Reported measurements

Cs2PtCl6 (Fm-3m, 36 atoms per cell, diffraction) was studied experimentally, and its unit cell volume equals 1057 Å³.
K4Ge2Au7 (R-3m, hexagonal axes, Z = 3, diffraction) was studied experimentally, and its unit cell volume equals 993.5 Å³.
C21H15BiO6 (R3, hexagonal axes, 129 atoms per cell, 295 K, diffraction) was studied experimentally, and its unit cell volume equals 1357 Å³.
As measured, Sb2V (CuAl2 type, I4/mcm, 12 atoms per cell) is found to have a unit cell volume of 242.1 Å³.
As measured, MnSb (P63/mmc, Z = 2, powder XRD) is found to have a unit cell volume of 85.87 Å³.
As measured, Y2Si3O3N4 (melilite (akermanite type), P-421m, 24 atoms per cell) is found to have a unit cell volume of 283.3 Å³.
NaMg2V3O10 (P-1, Z = 2, 293 K, diffraction) was studied experimentally, and its unit cell volume equals 402.6 Å³.
As measured, Ba2TiSi2O8 (P4bm, 26 atoms per cell, diffraction) is found to have a unit cell volume of 378.2 Å³.
As measured, Bi2Te2Se (alloy, R-3m, hexagonal axes, 15 atoms per cell, synchrotron powder XRD) is found to have a unit cell volume of 479.7 Å³.
NaClO3 (P213, 20 atoms per cell, diffraction) was studied experimentally, and its unit cell volume equals 281 Å³.
CrP3O9 (Cc, Z = 4, diffraction) was studied experimentally, and its unit cell volume equals 620.5 Å³.
As measured, Ni (Fm-3m, 4 atoms per cell, ground state) is found to have a unit cell volume of 43.24 Å³.
SbCl5 (P63/mmc, Z = 2, diffraction) was studied experimentally, and its unit cell volume equals 389.2 Å³.
Ta2GaNi3 (alloy, P63/mmc, 12 atoms per cell) was studied experimentally, and its unit cell volume equals 161.8 Å³.
As measured, KMg2V3Cu2O12 (C2/c, 80 atoms per cell, diffraction) is found to have a unit cell volume of 985 Å³.
As measured, NiS (millerite, R3m, hexagonal axes, 18 atoms per cell) is found to have a unit cell volume of 251.2 Å³.